DFT results

Cu2ZnTiS4 (P222, #16) was studied in DFT (r2SCAN), where its density equals 3.78 g/cm³ and its cohesive energy equals 4.02 eV/atom. Within DFT (PBE), the (11-20) surface of Ge2SiC (R3m) (5.3 Å film) is found to have a work function of 4.57 eV. Cl_B in V5B2Si T2 phase (25% Cl substitution) was studied in DFT-LDA, where its density of states within about 0.4 eV of the Fermi level equals 0.538 states/eV per atom. arsenic-doped ZnTe with a dopant concentration of 10^18.2 cm⁻³, grown at 690 °C and anion share 0.2 was studied in VASP (PBEsol with hybrid band edges) (remark: in holes, at the solubility limit), where its log10 of the doping limit per cm³ equals 18.82. SrY4Se5 (R-3m, #166) was studied in r2SCAN+rVV10, where its volume equals 24.7 Å³/atom. Within EAM (force field), L10 PdPt is found to have a volume of 14.7 Å³/atom. Sc16O21 (P-1, #2) was studied in r2SCAN, of the electrons alone, at long wavelengths, where its refractive index equals 2.649 and its birefringence equals 0.182. Within r2SCAN+D3(BJ), a two-dimensional (2D) nanosheet of W2SSe3 (C2/m, #12) (N = 2 layers) is found to have a cleavage energy of 0.47 J/m2. CaRhGeH (P4/nmm, #129) was studied in phonons alone in r2SCAN, at 300 K, where its mean free path of electrons at 300 K in r2SCAN equals 13.6 nm. Within DFT (PBEsol), a (1 0 0) slab of CePd2Ga2 (P4/nmm, #129) (t_film = 8.4 Å) is found to have a calculated band gap of 0.00 eV. Within DFT (PBEsol), anatase TiO2 (I41/amd) is found to have a lowest optical phonon at the zone centre (negative if imaginary) of 139.5 cm⁻¹, a mean electronic relative permittivity of 6.716, a mean lattice thermal conductivity at 300 K of 9.439 W/(m K), a lattice thermal conductivity across the c axis at 300 K of 11.31 W/(m K), a lattice thermal conductivity along the c axis at 300 K of 5.702 W/(m K) and a mean lattice thermal conductivity at 300 K with a single isotope of each element of 9.468 W/(m K). In experiments on TiO2 (I41/amd), the electronic permittivity is 6.25 (anatase, at 600 nm). In experiments on TiO2 (I41/amd), the thermal conductivity is 13.9 W/(m K) (film, 345 nm, in the basal plane, 295 K, beam-offset time-domain thermoreflectance) and the thermal conductivity is 4.3 W/(m K) (film, 345 nm, along c, 295 K, time-domain thermoreflectance). In experiments on TiO2 (anatase, I41/amd), the thermal conductivity is 5.7 W/(m K) (300 nm polycrystalline sputtered film, through-thickness, electrical conductivity below 3 S/m, pulsed light heating thermoreflectance). Within PET-OMAD-S (machine-learned potential), a (10-10) slab of Sc2GaN3 (P-3m1, #164) (t_film = 10.8 Å) is found to have a surface energy of 2.80 J/m2. Ca4SO3 (Pm-3m, #221) was studied in PET-MAD-S 1.6 (machine-learned potential), where its shear modulus (Hill average) equals 66.21 GPa, its Young's modulus (Hill average) equals 159.2 GPa, its highest zone-centre vibration of the computed cell equals 454.9 cm⁻¹, its Poisson's ratio (Hill average) equals 0.202, its longitudinal speed of sound in a polycrystal equals 7.662 km/s and its transverse speed of sound in a polycrystal equals 4.681 km/s. ZrVC2 (R3m, #160) was studied in SCAN (remark: doubtful: it includes the strain energy of another functional's geometry), where its formation energy equals -0.11 eV/atom. Within PBEsol+D3(BJ), BaCa2Sb2 (P-3m1) is found to have a calculated band gap of 1.01 eV. Sc3Zr (P6_3/mmc, #194) was studied in PBEsol, from the Fermi surface, where its mean plasma frequency equals 2.93 eV. BaRh2B2 (I4/mmm) was studied in r2SCAN+rVV10, where its net magnetic moment equals 0.00 μB/atom. CsCuI3 (I4/mmm, #139) was studied in DFT (r2SCAN), where its density equals 4.88 g/cm³, its energy above competing phases equals 3 meV/atom and its cohesive energy equals 2.49 eV/atom. LiYTe2 (R-3m, #166) was studied in DFT (PBEsol), where its elastic constant C13 equals 20.80 GPa, its elastic constant C33 equals 56.96 GPa, its elastic constant C44 equals 19.42 GPa, its Poisson's ratio (Hill average) equals 0.247, its longitudinal speed of sound in a polycrystal equals 3.526 km/s and its transverse speed of sound in a polycrystal equals 2.045 km/s. LaTe (P63/mmc) was studied in r2SCAN+rVV10, where its density equals 6.40 g/cm³ and its states at Fermi level equals 0.636 per eV per atom. As measured, LaTe (cubic, Fm-3m) has a density of 6.68 g/cm³ (theoretical density). Within DFT (PBEsol), hexagonal Pt2Si is found to have a lowest optical phonon at the zone centre (negative if imaginary) of 47.01 cm⁻¹. Within DFT (r2SCAN), NdMg2Ru (Cmcm, #63) (remark: 4f levels left out) is found to have a calculated band gap of 0.00 eV. MgGeN2 (R-3m) was studied in PET-MAD-S 1.6 (machine-learned potential), where its elastic constant C44 equals 141.8 GPa, its Poisson's ratio (Hill average) equals 0.202, its longitudinal speed of sound in a polycrystal equals 8.652 km/s, its transverse speed of sound in a polycrystal equals 5.288 km/s and its elastic Debye temperature equals 825.0 K. Within MACE-MPA-0 (machine-learned potential), Mo2CSi (Pmm2, #25) (remark: doubtful: it relaxed to a cell whose proportions differ from the given one's by over 8%) is found to have a formation energy of 0.02 eV/atom.